Calculated properties

| crystal | space group | system | expt. | theory | remark | result |
|---|---|---|---|---|---|---|
| In | Fm-3m | - | In (I4/mmm): volume 26.14 Å³/atom (diffraction) | DFT-PBE | - | average volume per atom 27.9 Å3/atom |
| Li8TeO3 | No. 221 | - | - | DFT-PBEsol | - | average volume per atom 11.4 Å3/atom |
| HoRu2Si2 | I4/mmm | - | - | DFT (r2SCAN) | 4f moments left out | magnetic moment per atom 0.00 μB/atom |
| B1 KI | - | - | band gap 6.0 eV (rocksalt) | GW (G0W0 from PBE) | - | calculated smallest direct gap 6.080 eV |
| Sr3SiO5 | No. 130 | - | - | DFT (r2SCAN) | - | ρ_calc 4.72 g/cm³; E_compound − E_competing phases 6 meV atom⁻¹; cohesive energy E_c 5.91 eV atom⁻¹ |
| α-Sn | No. 227 | under 4 GPa pressure | - | LDA+SOC | - | density of states within about 0.2 eV of the Fermi energy 0.056 states/eV per atom |
| TiTaW2 | No. 123 | - | - | DFT (r2SCAN) | - | density of states within about 0.2 eV of the Fermi energy 1.186 states/eV per atom; average v_F 4.923 10⁵ m/s; polycrystalline shear modulus in the Voigt-Reuss-Hill approximation 65.14 GPa; Hill-averaged Young's modulus 178.5 GPa; C11 315.8 GPa; C12 178.5 GPa |
| Ag3CdNiSe4 | No. 215 | (001)-layered antiferromagnetic order | - | DFT-PBE | doubtful | total energy minus that of the run with ferromagnetic starting moments 12.27 meV per Ni atom |
| L12 Ni3Ge | Pm-3m | at 8 GPa | - | DFT-PBEsol | - | average v_F 1.684 10⁵ m/s; polarization-averaged intraband plasma energy 1.838 eV; direction-averaged ρλ 24.63 10⁻¹⁶ Ω m² |
| Cu4GaNbO8 | No. 119 | - | - | HSEsol | - | maximum local spin moment 0.727 μB |
| BaPb2HfO6 | No. 146 | - | - | hybrid DFT (HSE06) | - | calculated band gap 3.55 eV |
| ThFe2P2 | I4/mmm | - | - | r²SCAN+rVV10 | - | formation enthalpy -0.88 eV atom⁻¹ |
| Rb2NiPdCl6 | No. 225 | - | - | r²SCAN+rVV10 | - | formation enthalpy -1.49 eV atom⁻¹ |
| marcasite-type FeP2 | Pnnm | - | - | DFT-PBE | - | average volume per atom 12.8 Å3/atom |
| CuTe | R-3m | - | CuTe (Pmmn): density 7.1 g/cm³, cohesive energy 3 eV per atom (heats of formation) | r²SCAN+rVV10 | - | ρ_calc 6.84 g/cm³; cohesive energy E_c 3.38 eV atom⁻¹; DOS at the Fermi level 0.581 per eV per atom |
| B2 PdCu | No. 221 | - | - | DFT (LDA) | doubtful | density of states within about 0.2 eV of the Fermi energy 0.703 states/eV per atom |
| NaZrReH6 | F-43m | - | - | DFT (r2SCAN) | - | formation enthalpy -0.35 eV atom⁻¹ |
| AgHF2 | No. 166 | in the unit cell of NaHF2 | - | r²SCANh | - | calculated smallest direct gap 2.688 eV |
| MgTiO3 | No. 99 | under 10 GPa pressure | - | PBE+U | - | electron effective mass 0.46 m_e |
| rutile-type RuO2(001) surface | - | slab thickness = 6.2 Å | - | DFT-PBE | - | density of states within about 0.2 eV of the Fermi energy 0.608 states/eV per atom |
| Pt2In3 | P-3m1 | - | - | DFT-PBEsol | - | average volume per atom 19.8 Å3/atom |
| Ti2NiOs | No. 225 | - | - | DFT (r2SCAN) | - | average volume per atom 14.1 Å3/atom |
| ScInN2 | No. 166 | - | - | MACE-MPA-0 (machine-learned potential) | - | bulk modulus K 158 GPa |
| Na3Hg6Sn4F23 | C2 | - | - | r²SCAN with independent particles and HSE06's gap, at 589 nm | - | birefringence at 589 nm (if below the direct band gap) 0.659; real part of the refractive index at 589 nm (provided the direct gap exceeds the photon energy) 1.88 |
| Ba2ZnSi | No. 194 | - | - | DFT (r2SCAN) | - | average volume per atom 37.4 Å3/atom |
| CaC2 | No. 139 | (100) biaxial strain, ε = +0.8% | - | DFT (r2SCAN) | - | lowest zone-center optical phonon frequency (negative if imaginary) 233.4 cm^-1 |
| Pt2Te3 | No. 11 | - | - | optB86b-vdW | - | formation enthalpy -0.31 eV atom⁻¹ |
| Pa14Ni8Cu42Al | No. 174 | - | - | DFT (r2SCAN) | - | formation enthalpy -0.12 eV atom⁻¹ |
| Zn2SSe | No. 115 | (001) biaxial strain, ε = -1% | - | DFT (LDA) | - | average volume per atom 20.0 Å3/atom |
| alpha-La2S3 | - | - | formation enthalpy -2.454 eV per atom | DFT (LDA) | - | formation enthalpy -2.35 eV atom⁻¹ |
| CuPSe | No. 62 | - | - | r²SCANh | - | magnetic moment per atom 0.00 μB/atom |
| 2H-SnS2 | P-3m1 | +0.5% biaxial strain in the (0001) plane | - | r²SCAN+D3(BJ) | - | E_strained − E_unstrained 0.462 meV atom⁻¹; average in-plane stress (tensile positive) 0.803 GPa |